DFT results

Compound	Space group	System	Theory	Cell volume per atom [Å³/atom]	lab value
SrLa2RuO6	R-3	-	DFT-r2SCAN	15	-
CrB-type ZrSi	-	-	PET-OMat-S (machine-learned potential)	18	volume 17.49 Å³/atom (diffraction)
Y6Zn5Si	Cmmm	-	DFT-r2SCAN	22	-
V6Pd2CuAu	Amm2	-3% uniaxial strain along [001]	DFT-r2SCAN	14	-
SrZrSiO5	C2/c	-	DFT-r2SCAN	14	-
Gd3Sn7	Cmmm	-	DFT-HSE06	26	volume 25.91 Å³/atom (diffraction)
Cs3BiAs6Se12	P-3	-	PET-OMat-S (machine-learned potential)	35	-
Cu7Ge2	P-62m	-	DFT-r2SCAN	13	-
D019 Ti3Sn	-	-	DFT-r2SCAN	18	-
MoSnS4	I-4	-	DFT-r2SCAN	29	-
In2GaAlP4	Cm	-1.2% biaxial strain in the (100) plane	PET-OMat-S (machine-learned potential)	23	-
CdI2-type CaI2	-	-	rVV10	40	-
RhCu4Au3	I4/mmm	-	DFT-r2SCAN	14	-
IrAgCu2Al4	P3m1	+1.6% uniaxial strain along [0001]	MACE-MPA-0 (machine-learned potential)	15	-
Sr3CaPa2P6	C2/m	-	r2SCAN+rVV10	26	-
ScYSe3	P21/m	-	DFT-r2SCAN	27	-